DFT results

Calculations on the Cu2SnS3(010) (Cc)/Ca2Nb2O7(110) (Fd-3m) heterojunction with r2SCAN+rVV10 with HSE06 band edges yield an Ev(Cu2SnS3) - Ev(Ca2Nb2O7) of 0.914 eV and an Ec(Cu2SnS3) - Ec(Ca2Nb2O7) of -1.41 eV.

With PBEsol, we obtain for the (10-10) face of trigonal RhLiS2 in P-3m1, No. 164 (thickness t = 6.2 Å) a surface electron affinity (EA) of 5.44 eV.

Calculations on monoclinic Pu2MnNa3Se6 in C2/m, No. 12 with r2SCAN+rVV10 yield a magnitude of the Mn spin magnetic moment with spin-orbit coupling of 4.44 μ_B, a magnitude of the Pu spin magnetic moment with spin-orbit coupling of 4.35 μ_B and a total spin magnetic moment with spin-orbit coupling of 13.72 μB per formula unit.

Calculations on Fe at the Ta position (Fe(Ta)) in argyrodite-type TaAg7S6 in Pc, No. 7 (at the defect's most favorable μ limit) with r2SCAN with HSE06 band edges yield a ΔHf (EF = E_VBM + Eg/2) of 0.87 eV.

Calculations on monoclinic Te2O5 (tellurium pentoxide) in P2_1, No. 4 (for T = 600 K) with r²SCAN yield a median vg of heat-carrying phonons along the direction of lowest κ of 1.4 km/s and a median relaxation time τ of the heat carriers in the most thermally resistive direction of 8.5 ps.

Calculations on NiTa4S8 in P-3m1 with r2SCAN+rVV10 yield a N(EF) including spin-orbit coupling of 0.19 per eV per atom and a cohesive energy per atom with spin-orbit coupling (SOC) of 5.80 eV atom⁻¹.

With r2SCAN+DMFT at 600 K with a fixed double counting, we obtain for RuTl3H6 in R-3m (double counting: fixed, bands: r2scan, kelvin: 600) a magnetic-ion share of the DMFT DOS at the gap edge where that share is smaller (0 if gapless or if a wide band sets the gap) of 0.00 %.

With r²SCAN, we obtain for monoclinic TiCr4RbSe8 in C2/m, No. 12 a Cr–Se nearest-neighbor distance of 2.50 angstrom, a Ti–Se nearest-neighbor distance of 2.58 angstrom and a Rb–Se nearest-neighbor distance of 3.58 angstrom.

Calculations on rhombohedral CdCN2 (cadmium carbodiimide) in R-3m, No. 166 with the Bethe-Salpeter equation (on r2SCAN's bands) yield an Eb^BSE (lowest singlet exciton) of 0.366 eV, a splitting between the lowest singlet and the first non-dark singlet of 366 meV and an exciton singlet–triplet splitting of 50.6 meV.

Calculations on tetragonal Heusler SnFeRh2 with r²SCAN yield a magnitude of the Rh spin magnetic moment with spin-orbit coupling of 0.43 μ_B, a magnitude of the Fe spin magnetic moment with spin-orbit coupling of 3.38 μ_B and a total spin magnetic moment with spin-orbit coupling of 4.12 μB per formula unit.

Calculations on hole-type charge carriers in tetragonal ScKRb2F6 with r2SCAN with spin–orbit coupling (remark: The holes are so heavy that they may hop rather than move in bands, which the calculation assumes) yield a thermopower S with 1e+18 carriers/cm³ at 600 K of 911 μV/K, a thermopower S with 1e+19 carriers/cm³ at 600 K of 713 μV/K, a thermopower S with 1e+20 carriers/cm³ at 600 K of 514 μV/K and a thermopower S with 1e+21 carriers/cm³ at 600 K of 317 μV/K.

Calculations on tetragonal Al2Au2Sr in P4/nmm, No. 129 with r²SCAN yield a K0 of 82 GPa.

With r²SCAN, we obtain for orthorhombic KBePO4 (potassium beryllium phosphate) in Pna2_1, No. 33 a K/G of 1.57, a longitudinal speed of sound of 6.49 km/s, a shear sound velocity of 3.81 km/s, an average sound velocity of 4.23 km/s, a θD of 542 K and an amorphous limit of the lattice thermal conductivity of 1.5 W/(m K).

Calculations on MgB4(100) (Pnma) contacted by Li(111) (Im-3m) with r2SCAN+rVV10 with HSE06 band edges (remark: this method failed a lab check: a barrier's change between two metals on one substrate) yield an electron injection barrier of 1.04 eV and a hole injection barrier of -0.36 eV.

Calculations on brizziite (sodium metaantimonate) with HSE06 yield a highest principal lattice thermal conductivity at room temperature from the Peierls–Boltzmann equation with the HSE06 hybrid functional of 12.29 W/(m K).

With r2SCANh, we obtain for orthorhombic Ga6La4O15 in Ima2, No. 46 a static dielectric constant of 20.1.

Calculations on Sr2Cu4Ga3Al in P-4m2 with r²SCAN yield a DOS at the Fermi level of 0.48 per eV per atom.

With HSE06+D3, we obtain for tetragonal In2FeSe3S in P4_1, No. 76 a largest site-resolved magnetic moment of 3.52 μ_B and a magnetisation μ0M of 0.00 T.

With r²SCAN, we obtain for tetragonal Nb4TaBa2O9 in P4/mmm, No. 123 a number of electrons in occupied 2p states per O atom of 4.9 and a mean energy of the filled oxygen 2p states measured from the Fermi level of -6.04 eV.

With r2SCAN+rVV10, we obtain for monoclinic Ni2TaTe2Se in P2_1/m, No. 11 a real part of the dielectric function at 633 nm of 9.8 and an imaginary part of the relative permittivity at 633 nm of 13.

Calculations on tetragonal Al2Rh2La in I4/mmm, No. 139 with r²SCAN yield a K/G of 2.89, a longitudinal speed of sound of 4.93 km/s, a shear sound velocity of 2.40 km/s, an average sound velocity of 2.70 km/s, a θD of 301 K and an amorphous limit of the lattice thermal conductivity of 0.76 W/(m K).

Calculations on monoclinic HfLi2S3 in C2/m, No. 12 with HSE06 yield a calculated electronic band gap of 2.60 eV.

With HSE06, we obtain for AgInS2 in P-4m2 a volume of 24.7 Å3/atom. When AgInS2 (R-3m) is measured, the volume is 19.76 Å³/atom (diffraction).

With HSE06 with spin–orbit coupling, we obtain for n-type carriers in monoclinic RbPO3 (rubidium polyphosphate) in P2_1/c, No. 14 a thermopower S with 1e+18 carriers/cm³ at room temperature of -398 μV/K, a thermopower S with 1e+19 carriers/cm³ at room temperature of -208 μV/K and a thermopower S with 1e+20 carriers/cm³ at room temperature of -66 μV/K.